{"compound": "γ′-trinickel aluminide", "method": "r2SCAN meta-GGA", "V/N [A^3/atom]": 11.0}
{"compound": "Pd5Pt6W", "space_group": "Immm", "method": "r2SCAN meta-GGA", "V/N [A^3/atom]": 15.1}
{"compound": "Mg4Pd3Pt3Ta2", "space_group": "P4/mmm", "system": "1 + 1 superlattice", "method": "DFT (PBEsol)", "V/N [A^3/atom]": 15.6}
{"compound": "L21 AlMnRh2", "method": "vdW-DF2", "V/N [A^3/atom]": 14.6}
{"compound": "HfSe4Te", "space_group": "C2/m", "method": "r2SCAN+D3(BJ)", "V/N [A^3/atom]": 26.7}
{"compound": "In5Mg12Zn2", "space_group": "C2/m", "method": "r2SCAN meta-GGA", "V/N [A^3/atom]": 22.3}
{"compound": "CoCuPt8", "space_group": "Cmmm", "method": "DFT (PBEsol)", "V/N [A^3/atom]": 14.3}
{"compound": "Al3BiIn4P6", "space_group": "Cm", "method": "r2SCAN meta-GGA", "V/N [A^3/atom]": 24.8}
{"compound": "BaCrO8P2", "space_group": "C2/m", "method": "r2SCAN meta-GGA", "V/N [A^3/atom]": 13.2}
{"compound": "As3BCa2Th3", "space_group": "P63/mcm", "method": "r2SCAN meta-GGA", "V/N [A^3/atom]": 24.4}
{"compound": "B4CoHf", "space_group": "Pbam", "method": "r2SCAN meta-GGA", "V/N [A^3/atom]": 8.6}
{"compound": "AlHf3N5", "space_group": "Pm", "method": "r2SCAN meta-GGA", "V/N [A^3/atom]": 12.6}
{"compound": "Ge2Si4Ti2W", "space_group": "C222", "method": "DFT (PBEsol)", "V/N [A^3/atom]": 14.1}
{"compound": "As2Cu3Y", "space_group": "P-3m1", "method": "PET-OMAD-S (machine-learned potential)", "V/N [A^3/atom]": 15.7}
{"compound": "Cu4GeS6Si", "space_group": "P1", "method": "HSE06 hybrid DFT", "V/N [A^3/atom]": 18.1}
{"compound": "AsB2P", "space_group": "P-4m2", "system": "at 8 GPa", "method": "SOGGA11", "V/N [A^3/atom]": 11.9}
{"compound": "V2Ru2Pt3Au", "space_group": "Fmmm", "method": "DFT (PBEsol)", "V/N [A^3/atom]": 14.2}
{"compound": "ZnIn2GeO6", "space_group": "R3", "system": "-1.6% uniaxial strain along [0001]", "method": "r2SCAN meta-GGA", "V/N [A^3/atom]": 11.1}
{"compound": "Hf2Te3SCl4", "space_group": "Cm", "method": "SevenNet-l3i5+D3(BJ) (machine-learned potential)", "V/N [A^3/atom]": 26.4}
{"compound": "molybdenum hemicarbide (Mo2C)", "space_group": "I4/mcm", "method": "DFT (PBEsol)", "V/N [A^3/atom]": 11.5}
{"compound": "chromium diphosphide (CrP2)", "space_group": "C2/m", "method": "r2SCAN meta-GGA", "V/N [A^3/atom]": 12.5}
{"compound": "MgRh2Ti", "space_group": "P4/mmm", "method": "r2SCAN meta-GGA", "V/N [A^3/atom]": 14.7}
{"compound": "Hf4AlGeN2", "space_group": "P-6m2", "method": "r2SCAN meta-GGA", "V/N [A^3/atom]": 15.4}
{"compound": "Be4O7Te", "space_group": "F-43m", "method": "r2SCAN meta-GGA", "V/N [A^3/atom]": 9.1, "experimental value": "volume 9.06 Å³/atom (diffraction)"}
{"compound": "CsI4Rb3", "space_group": "Cmmm", "method": "r2SCAN+rVV10", "V/N [A^3/atom]": 50.7}
{"compound": "AlN3Sc2", "space_group": "Immm", "system": "-1.5% uniaxial strain along [001]", "method": "HSE06 hybrid DFT", "V/N [A^3/atom]": 10.3}
{"compound": "C2H5ClCuO4", "space_group": "P21/c", "method": "r2SCAN+rVV10", "V/N [A^3/atom]": 10.0, "experimental value": "volume 10.40 Å³/atom (100 K, diffraction)"}
{"compound": "Zr5Ge2.25Sb0.75", "space_group": "P63/mcm", "system": "chemically disordered alloy", "method": "r2SCAN meta-GGA", "V/N [A^3/atom]": 20.5}
{"compound": "AlCu2GaS3Se", "space_group": "P1", "method": "DFT-LDA", "V/N [A^3/atom]": 18.5}
{"compound": "Ir3Mo2V", "space_group": "Pmmm", "method": "r2SCAN meta-GGA", "V/N [A^3/atom]": 14.4}
{"compound": "Ni5RuZn6", "space_group": "Cmmm", "method": "r2SCAN meta-GGA", "V/N [A^3/atom]": 11.9}
{"compound": "HfTiPd", "space_group": "P4/mmm", "method": "DFT (PBEsol)", "V/N [A^3/atom]": 17.2}